Task: estimate the DFT (r2SCAN) result for Cu2SiS3 in No. 44 (remark: doubtful).
Answer: hole effective mass (harmonic mean over directions) 1.204 m_e

Q: What does DFT (r2SCAN) give for Ta5B6 deposited on N-terminated diamond(001)?
A: The specific interfacial energy is 3.12 J m⁻².

Q: What does DFT (r2SCAN) give for In2Al4AsPSb4 in No. 8?
A: The a-axis length is 22.57 Å, the b is 4.313 Å, the unit-cell parameter c is 7.463 Å, the ρ_calc is 4.506 g/cc, the average nearest-neighbor distance ⟨dNN⟩ is 2.608 Å and the ∠(a, c) of the conventional cell is 109.3 °.

Q: What does r2SCAN with HSE06 band edges give for a Ca self-interstitial (Ca_i) in Ca2Al2O5 (dicalcium aluminate) in No. 69 (in the growth that favours it most) (remark: further charges may be stable)?
A: The formation energy (charge +2, Fermi level at VBM) is -4.37 eV and the formation energy (charge 0, Fermi level at VBM) is 4.71 eV.

Task: estimate the hybrid DFT (HSE06) result for AlSCl in No. 29.
Answer: calculated electronic band gap of a single layer 5.83 eV

Task: estimate the r2SCAN+U result for YCo3O6 in No. 12.
Answer: 1D u_rms(Y) at 298 K 0.068 Å, 1D u_rms(Co) at 298 K 0.050 Å and 1D u_rms(O) at 298 K 0.063 Å

Task: estimate the DFT (r2SCAN) result for Sc3Co2IrSn3 in No. 189.
Answer: mean atomic volume 18 Å³ per atom

Q: What does DFT (r2SCAN) give for Nb3Co2Rh in No. 8 (at 3 GPa)?
A: The a-axis length is 9.418 Å, the b is 5.523 Å, the unit-cell parameter c is 7.221 Å, the ρ_calc is 9.639 g/cc, the average nearest-neighbor distance ⟨dNN⟩ is 2.611 Å and the minimum first-shell distance around Rh is 2.652 Å.

Task: estimate the DFT (r2SCAN) result for CaZrS3 in Pnma (at 300 K).
Answer: median group speed of heat-carrying modes in the direction of best heat conduction 2.0 km/s and median lifetime of phonons carrying heat along the best-conducting direction 3.8 ps

Q: What does HSE06+SOC give for n-type carriers in BOS in No. 1?
A: The peak τ-scaled power factor σS²/τ at 300 K is 84 ×10¹⁰ W/(m K² s), the peak τ-scaled power factor σS²/τ at 600 K is 140 ×10¹⁰ W/(m K² s) and the peak τ-scaled power factor σS²/τ at 900 K is 170 ×10¹⁰ W/(m K² s).

Q: What does DFT (PBEsol) give for Nb3Ni2 in No. 139?
A: The compression modulus is 198 GPa.

Task: estimate the DFT (r2SCAN) result for Ga2AlCrS6 in No. 15.
Answer: net spin moment 0.0 μ_B/atom

Task: estimate the DFT (PBEsol) result for BaYB2O6 in R-3.
Answer: formation enthalpy -2.8 eV atom⁻¹

Task: estimate the r2SCAN+rVV10 result for C16H24Cl4CuN2 in C2.
Answer: mean atomic volume 10 Å³ per atom
Experimentally, it has a volume of 11.23 Å³/atom (293 K, diffraction).

Q: What does hybrid DFT (HSE06) give for TlVAsI6 in No. 149?
A: The calculated E_gap is 2.3 eV.

Q: What does DFT (r2SCAN) give for CrHf3S6 in No. 148?
A: The Cr-3d N(EF) per eV per Cr atom is 0.31, the Hf-5d N(EF) per eV per Hf atom is 0.55 and the S-3p N(EF) per eV per S atom is 0.079.